Compound & Space group & Case & Functional & Remark & Result & experimental value \\
\hline
SbP$_{4}$O$_{12}$ & P2$_{1}$ & - & r2SCAN & - & volume 14.9 Å³/atom & - \\
LaPdBi & P63/mmc & - & r2SCAN+rVV10 & - & theoretical band gap 0.00 eV & LaPdBi (F-43m): band gap 0.05 eV (polycrystal, Arrhenius slope of high-temperature resistivity) \\
Sr$_{3}$Nd$_{8}$Ni$_{8}$Sb$_{8}$Te$_{3}$ & Imm2 & - & r2SCAN+rVV10 & - & shear modulus 42 GPa; Young's modulus 104 GPa & - \\
KTl$_{2}$SbBr$_{6}$ & R3 & - & r2SCAN+rVV10 & - & distance to the next valence band 0.46 eV & - \\
Bi4TeS5 & C2/m & - & r2SCAN+rVV10 & - & formation energy -0.29 eV/atom & - \\
rock-salt indium arsenide & - & (001) plane strained biaxially by -2% & HSE06 & - & density of states within about 0.2 eV of the Fermi level 0.470 states/eV per atom; mean Fermi velocity 8.867 10⁵ m/s; energy relative to the unstrained cell 9.750 meV/atom; mean in-plane stress, positive in tension -3.435 GPa & - \\
Ta$_{3}$Nb$_{4}$Au & Pmmm & - & r2SCAN & - & shear modulus 55.7 GPa; Young's modulus 152 GPa; Poisson ratio 0.37; density 12.9 g/cm³; hydrostatic bulk modulus 191 GPa; universal anisotropy index 0.10 & - \\
Zr$_{4}$InSbN$_{2}$ & P$\bar{6}$m2 & - & r2SCAN & - & shear modulus 62.8 GPa; Young's modulus 164 GPa; Poisson ratio 0.31; density 7.46 g/cm³; hydrostatic bulk modulus 141 GPa; universal anisotropy index 0.64 & - \\
bct In(101)/palmierite-type Sr$_{3}$V$_{2}$O$_{8}$(0001) Schottky contact & - & - & r2SCAN+rVV10 with HSE06 band edges & this method failed a lab check: a barrier's change between two metals on one substrate & electron barrier 1.70 eV; hole barrier 3.53 eV & - \\
Na$_{2}$Mn$_{2}$O$_{3}$ & P4$_{3}$2$_{1}$2 & - & r2SCAN+U & - & distance to the next valence band of its spin 0.00 eV & - \\
Si/Si$_{0.25}$Ge$_{0.625}$Sn$_{0.125}$ on a (001) Si$_{0.75}$Ge$_{0.25}$ substrate & - & - & HSE06 + spin-orbit coupling & - & electron barrier from the first layer into the second 0.352 eV; hole barrier from the first layer into the second -0.926 eV; theoretical first layer's gap 0.961 eV; theoretical second layer's gap 0.387 eV & - \\
dicalcium stannide (Ca$_{2}$Sn) & Fm$\bar{3}$m & using the Ca$_{2}$Ge cell parameters & optB86b-vdW & - & lowest optical phonon at the zone centre (negative if imaginary) 182.2 cm⁻¹ & - \\
3C-SiC(110) with a VIr$_{3}$ overlayer & - & - & r2SCAN & - & interface energy 2.30 J/m² & - \\
bismuth selenide (Bi$_{2}$Se$_{3}$) & C2/m & - & r2SCAN + spin-orbit coupling & The undoped crystal's own electrons and holes change the coefficient by 10 μV/K or more up to 10¹⁹ per cm³ at 600 K and up to 10²⁰ at 900 K, and the second set's often at heavier doping and lower temperature too. Those values, of which some even have their sign reversed, hang on the gap, and on giving electrons and holes the same relaxation time. r2SCAN usually makes a gap too narrow. HSE06 gives these bands a gap of 0.57 eV & undoped Seebeck coefficient (300 K) -343 μV/K; undoped Seebeck coefficient (600 K) -170 μV/K; undoped Seebeck coefficient (900 K) -112 μV/K & - \\
scandium thiophosphate (ScPS$_{4}$) & P$\bar{1}$ & isolated sheet, 2L & LDA & - & hole mass (harmonic mean over directions) 1.722 m_e & - \\
MgZn$_{4}$S$_{3}$Se$_{2}$ & R3m & - & GW (G0W0@r2SCAN) & - & theoretical smallest direct gap 3.003 eV & - \\
aluminum vanadate (AlVO$_{4}$) & C2/m & - & SevenNet-l3i5 (machine-learned potential) & - & volume 11.5 Å³/atom & - \\
W$_{3}$FeB$_{3}$ & Cmcm & - & r2SCAN & - & net magnetic moment 0.22 μB/atom & - \\
NiZr$_{2}$Se$_{6}$ & C2/m & - & r2SCAN+rVV10 & - & interband ε2 (0.5 eV) 16; interband ε2 (0.75 eV) 7.7; interband ε2 (1 eV) 7.4; interband ε2 (1.25 eV) 13; interband ε2 (1.5 eV) 8.0; interband ε2 (2 eV) 7.1 & - \\
Hf$_{2}$Ti$_{3}$Co$_{8}$In$_{3}$ & Pm$\bar{3}$m & - & r2SCAN & - & net magnetic moment 0.00 μB/atom & - \\
GaAl$_{3}$As$_{4}$ & P3m1 & - & HSE06 & - & theoretical least direct gap 2.08 eV; theoretical band gap with spin-orbit coupling 1.81 eV & Ga0.25Al0.75As (alloy, F-43m): smallest direct gap 2.42 eV (300 K, Schottky barrier photoresponse), band gap 2.0 eV (300 K, indirect, Schottky barrier photoresponse) \\
Mg$_{3}$ZnIn$_{2}$ & P4/mmm & - & r2SCAN & - & width of hyperbolic range 0.00 eV; mean interband ε2 from 800 to 2500 nm 20 & - \\
C12H32Se2Si4 & P-1 & - & r2SCAN+rVV10 & - & energy above hull 115 meV/atom; cohesive energy 4.00 eV/atom; density 1.48 g/cm³ & - \\
GaBN$_{2}$ & P$\bar{4}$m2 & - & PBEsol & doubtful: the cell and its end members may not have kept one structure & energy of mixing from BN and GaN in the F-43m structure 327.5 meV/atom & - \\
CdI2-type hafnium diselenide & - & 3 GPa & LDA & doubtful: the gap is so narrow that the bands may be crossed or inverted & theoretical smallest direct gap 1.143 eV & HfSe2 (1T, P-3m1) at ambient pressure: smallest direct gap 2.02 eV (reflectivity) \\
GdInTe$_{2}$ & R$\bar{3}$m & - & r2SCAN+rVV10 & - & sizes of spin moments (with spin-orbit coupling, Gd) 7.02 μB & - \\
orthorhombic AuSn$_{4}$(010)/fcc Cu(111) interface, coincidence cell 3 & - & - & r2SCAN+rVV10 & - & work of separation 1.81 J/m²; shortest distance across 2.54 Å; contact potential -0.688 eV & - \\
Ba$_{2}$ZnSnS$_{5}$ & Cmc2$_{1}$ & 600 K & r2SCAN+rVV10 & - & frequency below which heat is carried (50%) 33 cm-1; frequency below which heat is carried (90%) 94 cm-1 & - \\
Al$_{2}$SiO$_{4}$F$_{2}$ & Pnma & electrons as charge carriers & HSE06 + spin-orbit coupling & - & Seebeck coefficient at 300 K (doping 1e+18 per cm³) -391 μV/K; Seebeck coefficient at 300 K (doping 1e+19 per cm³) -201 μV/K; Seebeck coefficient at 300 K (doping 1e+20 per cm³) -62 μV/K & - \\
ScZn2SbS6 & R3 & - & r2SCAN & - & formation energy -0.84 eV/atom & - \\
BaCa(SeO$_{4}$)$_{2}$ & R$\bar{3}$ & 300 K & r2SCAN & - & lattice thermal conductivity 1.6 W/(m K); isotopically pure lattice thermal conductivity 1.6 W/(m K); lattice thermal conductivity in 100 nm grains 1.4 W/(m K); lattice thermal diffusivity 0.78 mm²/s; isochoric heat capacity 2.06 MJ/(m³ K); heat capacity weighted anharmonic linewidth percent of frequency 4.0 & - \\
YNiGa4 & Cmcm & - & r2SCAN & - & mean Bader charge (Y) 1.62 e; mean Bader charge (Ni) -0.76 e; mean Bader charge (Ga) -0.21 e & - \\